Simulation summary

r2SCAN gives tetragonal Rb₃Np₂O₅F₂ in #139 a V/N of 18.3 Å³/atom.
r2SCAN+rVV10 predicts that triclinic C₁₂H₁₂AgK₅N₂O₂₂S₄ in #2 has a V/N of 11.5 Å³/atom.
r2SCAN+rVV10 predicts that cubic Sc₃PbO in #221 has a V/N of 17.6 Å³/atom.
vdW-DF2 gives monoclinic ordered Sr₀.₅Ca₀.₅SnTe₁.₅S₀.₅ in #6 a V/N of 36.0 Å³/atom.
HSEsol predicts that HfIn5Pt4 in C2/m has a V/N of 19.6 Å³/atom.
PBEsol gives cubic Lu₃AlO in #221 a V/N of 18.7 Å³/atom.
r2SCAN predicts that monoclinic Zn(SCN)₂ in #12 has a V/N of 17.7 Å³/atom.
r2SCAN gives FeCo2Ni in I-4m2 a V/N of 10.9 Å³/atom.
WC predicts that tetragonal ordered AuIn₀.₅Ga₀.₅Te₂ in #121 has a V/N of 31.1 Å³/atom.
r2SCAN gives rhombohedral Mg₂Pd₂Zn₁₅ in #166 a V/N of 15.1 Å³/atom.
r2SCAN gives monoclinic GaNbO₃ in #14 a V/N of 12.2 Å³/atom.
r2SCAN+rVV10 gives monoclinic Sr₂GaGeP in #11 a V/N of 28.1 Å³/atom.
r2SCAN gives orthorhombic YFe₂In in #51 a V/N of 18.8 Å³/atom.
SevenNet-l3i5 (machine-learned potential) predicts that orthorhombic TiMo₇ in #65 (-2% (100) biaxial strain) has a V/N of 15.7 Å³/atom.
r2SCAN predicts that Ta2Pd9Sn in P4/mmm has a V/N of 15.6 Å³/atom.
BLYP gives Tl4PbTe3 in I4/mcm a V/N of 38.2 Å³/atom. Measurements on it find a volume of 31.96 Å³/atom (diffraction).
r2SCAN predicts that orthorhombic La₃RuAu in #62 has a V/N of 29.0 Å³/atom.
HISS predicts that ScPb in Cmcm has a V/N of 25.0 Å³/atom.
r2SCAN+D3(BJ)-ATM predicts that La2Hf2O7 in C2/m has a V/N of 17.9 Å³/atom.
HSEsol predicts that monoclinic ordered Cs₁.₅Na₀.₅AuBi in #12 has a V/N of 39.3 Å³/atom.
PET-OMat-S (machine-learned potential) predicts that Ta2Se3 in P21/m has a V/N of 20.5 Å³/atom.
r2SCAN+SOC predicts that rhombohedral V₃Mo₃Si₂ in #148 ((2+2) SL) has a V/N of 13.6 Å³/atom.
r2SCAN predicts that Sc4GeSe3 in Fmmm has a V/N of 20.6 Å³/atom.
r2SCAN+rVV10 gives triclinic TeSe₃O in #1 a V/N of 25.6 Å³/atom.